Q: What does DFT-r2SCAN give for cubic V<sub>6</sub>PtIn (Pm-3, no. 200)?
A: The ε″ (interband, 3 eV) is 18 and the ε″ (interband, 5 eV) is 8.7.

Measurements on GeTe (Fm-3m) at ambient pressure find a volume of 27.16 Å³/atom (diffraction).
Q: What does DFT-PBEsol give for alpha-GeTe (R3m) (at 1 GPa)?
A: The cell volume per atom is 25.6 Å³ per atom.

Task: estimate the r2SCAN+U result for tetragonal Ba<sub>2</sub>LaTi<sub>2</sub>O<sub>7</sub> (I4/mmm, no. 139).
Answer: net spin moment 0.00 μ_B/atom

Q: What does r2SCAN+rVV10 give for NbIrSe4 (Pmn21)?
A: The in-plane electron effective mass is 0.68 m_0, the density of states effective mass for electrons is 2.8 m_0, the conduction-band effective DOS at 300 K is 1.2e+20 per cm³, the energy separation to the next conduction band is 0.00 eV, the valence-band hole effective mass is 1.6 m_0 and the m<sub>h</sub>* (∥ layers) is 1.8 m_0.

Q: What does r2SCAN with HSE06 band edges give for a N<sub>O</sub> center in monoclinic Zn<sub>4</sub>O(AsO<sub>4</sub>)<sub>2</sub> (P2<sub>1</sub>/c, no. 14) (4e (0.28, 0.18, 0.15))?
A: The emission FWHM at 300 K for electron capture in charge state 0 is 0.65 eV.

Task: estimate the HSE06+BSE result for SrNbSbO6 (Cm).
Answer: ground-state direct-exciton binding energy 1.080 eV, E<sub>X</sub> (lowest bright state) 3.664 eV and BSE refractive index at 589 nm 2.047

Q: What does DFT-r2SCAN give for orthorhombic Zn<sub>2</sub>SiO<sub>5</sub> (Imm2, no. 44)?
A: The m*<sub>h</sub>,a is 3.9 m_0, the effective hole mass parallel to b is 20 m_0 and the m*<sub>h</sub>,∥c is 45 m_0.

Q: What does DFT-r2SCAN give for rhombohedral SrThI<sub>6</sub> (R-3, no. 148)?
A: The cell volume per atom is 47.7 Å³ per atom.

Experimentally, BiTaO4 (P-1) has a band gap of 2.77 eV (powder, UV-visible diffuse reflectance).
Task: estimate the DFT-HSE06 result for tetragonal BiTaO<sub>4</sub> (bismuth orthotantalate) (I4<sub>1</sub>/a, no. 88).
Answer: theoretical energy gap 4.60 eV

Q: What does vdW-DF-C09 give for monoclinic AsS<sub>2</sub> (C2/m, no. 12) (uniaxial [010] strain of +2%, laterally clamped)?
A: The theoretical smallest valence-to-conduction band gap at the same k-point is 1.538 eV.

Task: estimate the DFT-r2SCAN result for rhombohedral Hf<sub>3</sub>NbC<sub>2</sub>N<sub>2</sub> (R-3m, no. 166).
Answer: formation energy from the elements -1.42 eV atom⁻¹

Task: estimate the r2SCAN+U result for triclinic LiV(PO<sub>4</sub>)F (LVPF) (P-1, no. 2).
Answer: number of electrons in occupied 2p states per F atom 5.7 and DOS-weighted average of E − E<sub>VBM</sub> over occupied F 2p states -5.58 eV

Q: What does DFT-PBEsol give for Mn2CoZn (F-43m) (remark: doubtful; without LO-TO splitting)?
A: The highest phonon wavenumber at q = 0 (without LO–TO splitting) is 277 cm⁻¹.

Task: estimate the DFT-r2SCAN result for orthorhombic Ca<sub>5</sub>Zn<sub>6</sub> (Cmmm, no. 65).
Answer: 450 nm reflectance 67 %, 550 nm reflectance 70 %, 633 nm reflectance 76 % and 650 nm reflectance 77 %

Task: estimate the HSE06+SOC result for GaN/In<sub>0.0625</sub>Al<sub>0.4375</sub>Ga<sub>0.5</sub>N grown on GaN(0001) (remark: this method failed a lab check: barrier for holes).
Answer: band offset VBM(GaN) − VBM(In<sub>0.0625</sub>Al<sub>0.4375</sub>Ga<sub>0.5</sub>N) 0.287 eV

Task: estimate the r2SCAN+rVV10 result for hexagonal Y<sub>6</sub>MoSb<sub>2</sub> (P-62m, no. 189).
Answer: cell volume per atom 27.8 Å³ per atom